First-principles data

* Cr₄La₄O₁₁ (P2/c, No. 13), (212) facet: r²SCAN+U surface energy σ 1.36 J/m²
* In₂Pt₄Ba₃ (C2/m, No. 12): r²SCAN ε_2 at 0.5 eV excluding the intraband (Drude) term 53, ε_2 at 0.75 eV excluding the intraband (Drude) term 38, ε_2 at 1 eV excluding the intraband (Drude) term 24, ε_2 at 1.25 eV excluding the intraband (Drude) term 18, ε_2 at 1.5 eV excluding the intraband (Drude) term 16, ε_2 at 2 eV excluding the intraband (Drude) term 13
* U₂PH₂S (P3̄m1, No. 164): r²SCAN average imaginary part of the interband relative permittivity (800–2500 nm) 13
* AlRh₅Fe₂ (Pbam, No. 55): r²SCAN saturation magnetization 1.04 T, spin polarization at E_F 10 %
* CoFe3Cr2(PO4)6 (R3): r²SCAN+U bulk elastic modulus 157 GPa
* Mg(0001) on BN(110) (zinc blende structure): r²SCAN+rVV10 interfacial separation 1.87 Å
* Hg₃CdSe₄ (Pmn2₁, No. 31): r²SCAN unit-cell edge length a 8.740 Å, b-axis lattice constant 7.563 Å, lattice parameter c 7.149 Å, density 7.240 g/cm^3, mean nearest-neighbour (NN) spacing 2.668 Å, avg. distance from Cd to its 4 NNs 2.662 Å
* fluorite-type manganese(II) fluoride: HSE06 computed bandgap 5.30 eV [observed: MnF2 (phase not stated): band gap 9.9 eV (polymorph uncertain)]
* silver bismuth sulfide (R3̄m, No. 166), interstitial sulfur (Sᵢ), in the growth that favours it most: r²SCAN with HSE06 band edges defect formation energy at the valence band maximum (q = +2) 1.38 eV, defect formation energy at the valence band maximum (q = +1) 1.20 eV, defect formation energy at the valence band maximum (q = 0) 1.03 eV, defect formation energy at the valence band maximum (q = -2) 3.35 eV
* AuCoTi₃ (Cmcm, No. 63): r²SCAN plasma frequency 2.97 eV, r.m.s. Fermi speed 2.75 ×10⁵ m/s, product of resistivity and mean free path 17.5 ×10⁻¹⁶ Ω m², minimum plasma energy ħω_p 2.06 eV, Drude plasma energy (maximum over directions) 3.36 eV, ρλ along the most favorable axis 14.3 ×10⁻¹⁶ Ω m²
* PdBr2 (C2/c): HSE06 + SOC Seebeck coefficient along the most conductive principal axis at 900 K without doping -907 μV K⁻¹, Seebeck coeff. (intrinsic, 2nd most conductive direction, 900 K) -762 μV K⁻¹, zero-doping Seebeck coefficient at 900 K in the third most conductive principal direction 560 μV K⁻¹
* cobalt disulfide (100)/BaCu₂O₂(001) interface: r²SCAN+rVV10 (remark: this method failed a lab check: work of separation) work of interfacial separation 1.02 J/m²
* Al₂SbP (I4̄2d, No. 122), mobile holes (h⁺): HSE06 + SOC Seebeck coefficient (1e+18 cm⁻³ doping, 600 K) 614 μV K⁻¹, Seebeck coefficient (1e+19 cm⁻³ doping, 600 K) 419 μV K⁻¹, Seebeck coefficient (1e+20 cm⁻³ doping, 600 K) 240 μV K⁻¹, Seebeck coefficient (1e+21 cm⁻³ doping, 600 K) 102 μV K⁻¹
* hafnium oxysulfide (P2₁3, No. 198), mobile holes (h⁺): r²SCAN + SOC (PF/τ)_max (300 K) 6.7 ×10¹⁰ W/(m K² s), (PF/τ)_max (600 K) 22 ×10¹⁰ W/(m K² s), (PF/τ)_max (900 K) 38 ×10¹⁰ W/(m K² s)
* CuHf₄Si₃ (Pmm2, No. 25): r²SCAN unscreened Drude plasma energy 3.69 eV, unscreened plasma energy (minimum over polarisation directions) 2.60 eV, lowest bulk plasmon energy 18.12 eV, solar energy absorption of an opaque layer 48 %, daylight transmission at 10 nm thickness 26 %, energy width ΔE of the hyperbolic window 0.00 eV
* TiLaGe (I4/mmm, No. 139): r²SCAN unscreened Drude plasma energy 2.32 eV, unscreened plasma energy (minimum over polarisation directions) 1.28 eV, lowest bulk plasmon energy 14.10 eV, solar energy absorption of an opaque layer 53 %, daylight transmission at 10 nm thickness 30 %, energy width ΔE of the hyperbolic window 0.00 eV
* amorphous As–Se (49 at.% As and 51 at.% Se): r²SCAN with HSE06's shift (remark: a learned potential made the glass; this method failed a lab check: Tauc gap, between like materials) computed Tauc gap 1.383 eV
* amorphous AlTiOx (Al:Ti = 62:38): r²SCAN (remark: a learned potential made the glass) static relative permittivity 15.686
* CuRhNi (P2₁/m, No. 11): r²SCAN Ni 3d partial density of states at the Fermi level per eV per Ni atom 1.11, Rh 4d partial density of states at the Fermi level per eV per Rh atom 1.01, Cu 3d partial density of states at the Fermi level per eV per Cu atom 0.20
* Sr₂RbCsSb₂ (P4mm, No. 99): optB88-vdW Voigt–Reuss–Hill shear modulus 6.72 GPa, Young's modulus E in the Hill approximation 17.77 GPa, ΔH_mix relative to RbSrSb (P4/nmm) and CsSrSb (P4/nmm) 2.847 meV atom⁻¹, VRH Poisson's ratio 0.322, longitudinal sound speed in the polycrystalline material 2.618 km/s, polycrystalline shear wave velocity 1.343 km/s
* α-cerium sesquisulfide (Pnma, No. 62), at 600 K: r²SCAN 3rd-order/2nd-order force ratio in percent for thermal displacements with classical statistics 23, four-phonon share of heat-carrying phonon scattering in per cent 10, percentage of κ_lat carried by phonon coherences 19
* TaNbC2 (P-6m2): r²SCAN+SOC D(E) averaged from about 0.2 eV below to about 0.2 eV above E_F 0.402 states/eV per atom, average v_F 6.525 10⁵ m/s
* NbMnO₄ (C2/m, No. 12): r²SCAN+U shifted to the HSE06 gap static index of refraction (electronic only) 2.15, ion-clamped dielectric constant 4.62, RI at 589 nm 2.28, double refraction at long wavelengths 0.163, birefringence at a wavelength of 589 nm 0.350, photon energy hν at the 1 per micron onset of direct absorption 2.55 eV
* InSb2S4Cl (C2/m): vdW-DF2 mean atomic volume 27.5 Å³ per atom [observed: volume 24.32 Å³/atom (293 K, diffraction)]
* SnLi₂SSe₂ (Imm2, No. 44): r²SCAN formation energy -0.97 eV per atom
* ZrGe2O6 (P-31m): HSE06 ion-clamped dielectric constant 4.05, index of refraction (n) 2.01, birefringence Δn 0.008, below-bandgap Fresnel reflectance 0.113, electronic polarizability α_e 11.3 Å³ per formula unit
* CrMn₂F₆ (P4₂/mnm, No. 136): r²SCAN + SOC magnetocrystalline anisotropy constant 0.52 MJ/m³, magnetocrystalline energy 0.13 meV per magnetic atom
* Cu₈Ti (I4/mmm, No. 139): r²SCAN shear modulus of elasticity 46.9 GPa, E 128 GPa, negative ratio of transverse to axial strain 0.36, density 8.52 g/cm^3, bulk modulus (K) 156 GPa, universal anisotropy index (5G_V/G_R + K_V/K_R − 6) 2.8
* Cu2CdSiTe2S2 (Fmm2), at 300 K: r²SCAN lattice thermal conductivity (κ_l) along [100] 2.6 W m⁻¹ K⁻¹, b-axis lattice thermal conductivity 2.6 W m⁻¹ K⁻¹, lattice part of the thermal conductivity along c 1.9 W m⁻¹ K⁻¹
* InScNa₂O₄ (P2/m, No. 10): r²SCAN shifted to the HSE06 gap photon energy hν at the 1 per micron onset of direct absorption 4.77 eV, computed absorption onset energy minus bandgap 0.27 eV, photon energy hν at the 10 per micron onset of direct absorption 5.51 eV, direct optical absorption coefficient α at λ = 589 nm 0.00 per μm, maximum theoretical PV efficiency for a 0.5-micrometer-thick absorber (direct absorption only) 0.0 %
* Zr2Ni2AlSb (I-42d), electrons: r²SCAN + SOC (remark: The undoped crystal's own electrons and holes change the coefficient by 10 μV/K or more up to 10¹⁸ per cm³ at 600 K and up to 10¹⁹ at 900 K, and the second set's often at heavier doping and lower temperature too. Those values hang on the gap, and on giving electrons and holes the same relaxation time. HSE06 gives these bands a gap of 0.71 eV) Seebeck coefficient (1e+18 cm⁻³ doping, 300 K) -574 μV K⁻¹, Seebeck coefficient (1e+19 cm⁻³ doping, 300 K) -377 μV K⁻¹, Seebeck coefficient (1e+20 cm⁻³ doping, 300 K) -190 μV K⁻¹, Seebeck coefficient (1e+21 cm⁻³ doping, 300 K) -50 μV K⁻¹
* ZnAlCrO4 (Imma): HSE06 computed bandgap 5.05 eV